Computed values

Sr<sub>5</sub>As<sub>2</sub>OS(001) slab in No. 123, Sr-terminated, with As beneath, from the bulk band edges | DFT-HSE06 | valence band maximum below the vacuum level 3.3 eV
Sr<sub>2</sub>CaSnTe<sub>4</sub>(001) slab in No. 10, terminated by a half layer of SrSn, with 2 Te beneath | r2SCAN+rVV10 | unoccupied surface-state depth (E<sub>c</sub> − E<sub>ss</sub>) 0.13 eV | mean of the two principal surface stresses (tension positive) 0.0 N/m
cubic ScPt(111) on top of orthorhombic AlInN<sub>2</sub>(100) [wurtzite (11-20)], lattice match 2 | r2SCAN+rVV10 (remark: this method failed a lab check: work of separation) | work per unit area to separate the interface into two free surfaces 3.14 J m⁻²
AuCu3-type YIn3 in Pm-3m | DFT-r2SCAN | mean atomic volume 25 A^3/atom; vs experiment: volume = 24.33 Å³/atom (diffraction)
wurtz-stannite AgCd<sub>2</sub>GaSe<sub>4</sub> in No. 31 | r2SCAN+rVV10 | compression modulus 56 GPa
V<sub>2</sub>MoRu<sub>3</sub>(110) slab in No. 123, 8.2 Å thin film | HISS (remark: doubtful: it includes the strain energy of another functional's geometry) | surface formation energy 2.8 J m⁻²
Ga<sub>3</sub>AlNAs<sub>3</sub> in No. 25 | DFT-HSE06 (remark: doubtful: it includes the strain energy of another functional's geometry) | formation energy per atom -0.4 eV per atom
Ag<sub>6</sub>GeO<sub>4</sub>(SeO<sub>4</sub>) in No. 141, at T = 300 K | DFT-r2SCAN | lattice contribution to the thermal conductivity 1.0 W m-1 K-1 | k<sub>L</sub> (no isotope scattering) 1.0 W m-1 K-1 | lattice thermal conductivity κ<sub>L</sub> for 100 nm grains 0.94 W m-1 K-1 | lattice contribution to the thermal diffusivity 0.43 mm²/s | C<sub>V</sub> 2.36 MJ/(m³ K) | heat-capacity-weighted anharmonic linewidth (% of frequency) 5.4